{"compound": "InLa₆Sb", "space_group": "P4/mmm", "method": "r2SCAN", "shear modulus [GPa]": 22.9, "Young's modulus [GPa]": 58.2, "Poisson ratio": 0.27, "density [g/cm³]": 6.92, "hydrostatic bulk modulus [GPa]": 42.1, "universal anisotropy index": 0.45}
{"compound": "MoO₃-II", "space_group": "P2₁/m", "method": "r2SCAN+rVV10", "shear modulus [GPa]": 49, "Young's modulus [GPa]": 116}
{"compound": "NaFeO3", "space_group": "R-3", "method": "r2SCAN", "shear modulus [GPa]": 50, "Young's modulus [GPa]": 128}
{"compound": "Sb₄Sc₅Te", "space_group": "Immm", "method": "r2SCAN+rVV10", "shear modulus [GPa]": 44.0, "Young's modulus [GPa]": 110, "Poisson ratio": 0.25, "density [g/cm³]": 5.55, "hydrostatic bulk modulus [GPa]": 72.1, "universal anisotropy index": 0.91}
{"compound": "Hg₃O₄W", "space_group": "C2/c", "method": "r2SCAN+U", "shear modulus [GPa]": 17, "Young's modulus [GPa]": 44}
{"compound": "Ag₅Au₃S₄", "space_group": "P1", "method": "r2SCAN", "shear modulus [GPa]": 6.9, "Young's modulus [GPa]": 19.4, "Poisson ratio": 0.39, "density [g/cm³]": 7.69, "hydrostatic bulk modulus [GPa]": 18.0, "universal anisotropy index": 5.5}
{"compound": "HfSc₂Zr₄", "space_group": "R3m", "method": "r2SCAN", "shear modulus [GPa]": 43.9, "Young's modulus [GPa]": 112, "Poisson ratio": 0.28, "density [g/cm³]": 6.36, "hydrostatic bulk modulus [GPa]": 82.9, "universal anisotropy index": 0.07}
{"compound": "ScNiAl3", "space_group": "Pnma", "method": "r2SCAN", "shear modulus [GPa]": 62.1, "Young's modulus [GPa]": 156, "Poisson ratio": 0.26, "density [g/cm³]": 3.80, "hydrostatic bulk modulus [GPa]": 108, "universal anisotropy index": 0.39}
{"compound": "Al₂Pd₄Sr₃", "space_group": "C2/m", "method": "r2SCAN", "shear modulus [GPa]": 24.0, "Young's modulus [GPa]": 63.6, "Poisson ratio": 0.32, "density [g/cm³]": 5.82, "hydrostatic bulk modulus [GPa]": 58.9, "universal anisotropy index": 0.29}
{"compound": "V2CoSi", "space_group": "Ama2", "method": "r2SCAN", "shear modulus [GPa]": 105, "Young's modulus [GPa]": 271, "Poisson ratio": 0.29, "density [g/cm³]": 6.57, "hydrostatic bulk modulus [GPa]": 211, "universal anisotropy index": 0.12}
{"compound": "Ir7Ga", "space_group": "Fm-3m", "method": "r2SCAN", "shear modulus [GPa]": 189, "Young's modulus [GPa]": 478, "Poisson ratio": 0.27, "density [g/cm³]": 20.7, "hydrostatic bulk modulus [GPa]": 342, "universal anisotropy index": 0.23}
{"compound": "Bi₂O₈ScY", "space_group": "C2", "method": "r2SCAN+rVV10", "shear modulus [GPa]": 59, "Young's modulus [GPa]": 155}
{"compound": "GeRa₂", "space_group": "Fm-3m", "method": "r2SCAN", "shear modulus [GPa]": 11, "Young's modulus [GPa]": 28}
{"compound": "Ga₄LiY", "space_group": "P-6m2", "method": "r2SCAN+rVV10", "shear modulus [GPa]": 57, "Young's modulus [GPa]": 134}
{"compound": "BaGaRh₂Sn", "space_group": "I4mm", "method": "r2SCAN", "shear modulus [GPa]": 35.5, "Young's modulus [GPa]": 89.3, "Poisson ratio": 0.26, "density [g/cm³]": 7.78, "hydrostatic bulk modulus [GPa]": 57.3, "universal anisotropy index": 0.68}
{"compound": "spinel Ga₂O₄Zn", "space_group": "Fd-3m", "method": "r2SCAN", "shear modulus [GPa]": 87, "Young's modulus [GPa]": 228, "measured": "Young's modulus = 227 GPa (polycrystal)"}
{"compound": "Rh2SnBi", "space_group": "P-6m2", "method": "r2SCAN", "shear modulus [GPa]": 52.3, "Young's modulus [GPa]": 139, "Poisson ratio": 0.33, "density [g/cm³]": 11.1, "hydrostatic bulk modulus [GPa]": 138, "universal anisotropy index": 1.3}
{"compound": "O₈S₂SrZn", "space_group": "R-3", "method": "r2SCAN", "shear modulus [GPa]": 38.4, "Young's modulus [GPa]": 96.8, "Poisson ratio": 0.26, "density [g/cm³]": 4.07, "hydrostatic bulk modulus [GPa]": 65.9, "universal anisotropy index": 0.33}
{"compound": "AuGa₄Ir₃La₂", "space_group": "P-4m2", "method": "r2SCAN", "shear modulus [GPa]": 22.8, "Young's modulus [GPa]": 64.8, "Poisson ratio": 0.42, "density [g/cm³]": 11.5, "hydrostatic bulk modulus [GPa]": 131, "universal anisotropy index": 2.1}
{"compound": "Ge₇Ru₃", "space_group": "Im-3m", "method": "r2SCAN", "shear modulus [GPa]": 31, "Young's modulus [GPa]": 86}
{"compound": "Ba₂InOSb", "space_group": "P2₁/m", "method": "r2SCAN+rVV10", "shear modulus [GPa]": 18.4, "Young's modulus [GPa]": 47.1, "Poisson ratio": 0.28, "density [g/cm³]": 5.49, "hydrostatic bulk modulus [GPa]": 34.9, "universal anisotropy index": 1.4}
{"compound": "MgGa4Al4", "space_group": "I4/mmm", "method": "r2SCAN", "shear modulus [GPa]": 18.2, "Young's modulus [GPa]": 50.1, "Poisson ratio": 0.38, "density [g/cm³]": 4.45, "hydrostatic bulk modulus [GPa]": 68.2, "universal anisotropy index": 0.12}
{"compound": "Mg₄N₄Ti", "space_group": "P-1", "method": "r2SCAN", "shear modulus [GPa]": 76, "Young's modulus [GPa]": 190}
{"compound": "C₈H₁₂CdN₁₀O₂", "space_group": "Cc", "method": "r2SCAN+rVV10", "shear modulus [GPa]": 6.9, "Young's modulus [GPa]": 18.3, "Poisson ratio": 0.33, "density [g/cm³]": 1.97, "hydrostatic bulk modulus [GPa]": 12.8, "universal anisotropy index": 4.4}
{"compound": "SrFeIrO5", "space_group": "P-1", "method": "r2SCAN+U", "shear modulus [GPa]": 44.4, "Young's modulus [GPa]": 115, "Poisson ratio": 0.29, "density [g/cm³]": 6.59, "hydrostatic bulk modulus [GPa]": 74.1, "universal anisotropy index": 3.3}
{"compound": "Au₆BaGe₂", "space_group": "P4/mmm", "method": "r2SCAN", "shear modulus [GPa]": 23.7, "Young's modulus [GPa]": 64.8, "Poisson ratio": 0.37, "density [g/cm³]": 13.1, "hydrostatic bulk modulus [GPa]": 79.9, "universal anisotropy index": 1.7}
{"compound": "BaMnO₇P₂", "space_group": "P-1", "method": "r2SCAN+U", "shear modulus [GPa]": 27.5, "Young's modulus [GPa]": 71.6, "Poisson ratio": 0.30, "density [g/cm³]": 4.16, "hydrostatic bulk modulus [GPa]": 52.4, "universal anisotropy index": 1.9}
{"compound": "Nb₈Zn", "space_group": "I4/mmm", "method": "r2SCAN", "shear modulus [GPa]": 23, "Young's modulus [GPa]": 67}
{"compound": "YWO4", "space_group": "Cmmm", "method": "r2SCAN+U", "shear modulus [GPa]": 82.3, "Young's modulus [GPa]": 216, "Poisson ratio": 0.31, "density [g/cm³]": 7.13, "hydrostatic bulk modulus [GPa]": 190, "universal anisotropy index": 2.8}
{"compound": "Au₃Mg", "space_group": "Cmcm", "method": "r2SCAN", "shear modulus [GPa]": 34.1, "Young's modulus [GPa]": 93.8, "Poisson ratio": 0.38, "density [g/cm³]": 14.8, "hydrostatic bulk modulus [GPa]": 127, "universal anisotropy index": 0.21}
{"compound": "CeMnO₆Sr₂", "space_group": "P2₁/c", "method": "r2SCAN+U", "shear modulus [GPa]": 65, "Young's modulus [GPa]": 170}
{"compound": "La7Ru3", "space_group": "Pnma", "method": "r2SCAN", "shear modulus [GPa]": 14.9, "Young's modulus [GPa]": 39.9, "Poisson ratio": 0.33, "density [g/cm³]": 7.11, "hydrostatic bulk modulus [GPa]": 39.8, "universal anisotropy index": 0.35}